DFT results

La$_4$SeS$_3$ (Cmmm) | HSE06 | theoretical energy band gap 0.00 eV
Ba$_4$SrH$_4$(CN$_2$)$_3$ (R-3m) | an estimate of Ce³⁺'s light (PBEsol ΔSCF and a learned potential's force constants, scaled to measurement) | estimated Ce³⁺ 5d→4f emission energy 2.79 eV